First-principles data

Task: estimate the r²SCAN result for Lu2Si2O7 (#14).
Answer: static permittivity 9.0

Q: What does r²SCAN give for KGaSi3O8 feldspar (#2)?
A: The mean electron mass is 0.51 electron masses.

Q: What does r2SCAN+rVV10 give for Ba2Cu2NpSe5 (C2/m)?
A: The electron density of states mass is 4.4 m_e, the effective density of conduction states at 300 K is 2.3e+20 per cm³, the distance to the next conduction band of its spin is 0.03 eV, the hole mass is 1.3 m_e, the hole density of states mass is 1.9 m_e and the effective density of valence states at 300 K is 6.5e+19 per cm³.

Task: estimate the r²SCAN result for CoAgZn6 (#187).
Answer: nearest neighbours (Zn–Zn) 2.61 Å, nearest neighbours (Co–Zn) 2.62 Å and nearest neighbours (Ag–Zn) 2.68 Å

Task: estimate the DD-RSH-CAM result for a substitutional Zr impurity at the Y site in YAM (Y4Al2O9) (atomic position 4e: 0.28, 0.09, 0.81).
Answer: transition level above valence band (+1/0) 6.54 eV, transition level below conduction band (+1/0) 1.21 eV, transition level above valence band (0/-1) 6.69 eV and transition level below conduction band (0/-1) 1.06 eV

Task: estimate the r2SCAN+U result for BaPbNiF6 (#143).
Answer: hole mass (in the ab plane) 9.4 m_e and hole mass (along c) 9.1 m_e

Q: What does r2SCAN+D3(BJ) give for RaAl2Br6 (#146)?
A: The lowest optical phonon at the zone centre (negative if imaginary) is 17.63 cm⁻¹.

Q: What does SevenNet-l3i5 (machine-learned potential) give for LuScTa2O8 (#3)?
A: The volume is 12.3 Å³ per atom.

Task: estimate the r2SCAN+rVV10 result for TlCuTeSe3 (#63).
Answer: resistivity times mean free path along worst axis 75.9 ×10⁻¹⁶ Ω m²

Task: estimate the HSE06 with spin–orbit coupling result for the interface of Zn0.75Mg0.25S0.3125Te0.6875 with In0.375Ga0.625As grown on InP(110) (remark: this method failed a lab check: barrier for electrons).
Answer: electron barrier from the first layer into the second -0.961 eV

Task: estimate the r²SCAN result for the BeZnSnGeAs4 (213) surface (#82) (remark: may be polar).
Answer: surface energy 0.86 J/m²

Q: What does PBEsol give for a (010) film of MgSiPAs (t_film ≈ 8 Å, surface ∥ parent {110}_tet, Sb replacing the outermost As)?
A: The electron affinity is 4.28 eV.

Q: What does r²SCAN give for HfVMn4 (#160)?
A: The states at the Fermi level per eV per atom of its element (Hf 5d) is 0.66, the states at the Fermi level per eV per atom of its element (V 3d) is 0.81 and the states at the Fermi level per eV per atom of its element (Mn 3d) is 0.58.

Q: What does r2SCAN+rVV10 give for a neutral Br-site vacancy in Ba4AsBr5 (#71)?
A: The change of the net moment by a vacancy is 1 μB.

Task: estimate the r2SCAN+rVV10 result for K2PtS2(001) (Immm) with an As2Te3(201) (C2/m) overlayer.
Answer: work of separation 0.328 J/m², shortest distance across 3.35 Å and interface dipole 2.06 eV

Q: What does r²SCAN give for Y2Pd5Sn2 (#123)?
A: The states at Fermi level with spin-orbit coupling is 0.38 per eV per atom.

Task: estimate the r²SCAN result for In3AlP4 (P-43m).
Answer: mean linear thermal expansion (100 K) 1.0 ppm/K, mean linear thermal expansion (200 K) 3.5 ppm/K, mean linear thermal expansion (300 K) 4.6 ppm/K, mean linear thermal expansion (400 K) 5.0 ppm/K, mean linear thermal expansion (500 K) 5.3 ppm/K and mean linear thermal expansion (700 K) 5.5 ppm/K

Task: estimate the r²SCAN result for CaSmCuO3Cl (#129) (T/K = 300).
Answer: lattice thermal conductivity 3.2 W/(m K), isotopically pure lattice thermal conductivity 3.2 W/(m K), lattice thermal conductivity in 100 nm grains 2.8 W/(m K), lattice thermal diffusivity 1.3 mm²/s, isochoric heat capacity 2.43 MJ/(m³ K) and heat capacity weighted anharmonic linewidth percent of frequency 4.2

Task: estimate the HSE06+D3 result for Sm3Au3Bi4 (#220) (remark: 4f levels left out).
Answer: computed least direct gap 0.95 eV

Task: estimate the r2SCAN+rVV10 result for trirutile-type NiTa2O6.
Answer: largest spin moment on one atom 1.686 μB
When it is measured, the ordered moment is 1.6 μB (for Ni, 1.5 K, neutron powder diffraction).

Task: estimate the HSE06 result for MgGa2SnN4 (#82).
Answer: computed band gap 2.39 eV

Q: What does r²SCAN give for PdAuZnIn (#216)?
A: The states at the Fermi level is 0.27 per eV per atom.

Q: What does r2SCAN+DMFT at 600 K with a fixed double counting, paramagnetic give for LiY4Co3C4 (#69) (double counting: fixed, bands: r2scan, kelvin: 600)?
A: The paramagnet's gap by DMFT is 0.0 eV, the paramagnet's largest lasting local moment along one axis by DMFT is 0.82 μB and the largest instantaneous local moment along one axis by DMFT is 1.59 μB.

Task: estimate the r2SCAN+rVV10 result for KRuCl4 (#2).
Answer: field gradient Vzz (K) 1.11 ×10²¹ V/m², field gradient's asymmetry (K) 0.99, quadrupole coupling size (K) 1.62 MHz, highest NQR line (K) 0.932 MHz, field gradient Vzz (Ru) -17.9 ×10²¹ V/m² and field gradient's asymmetry (Ru) 0.08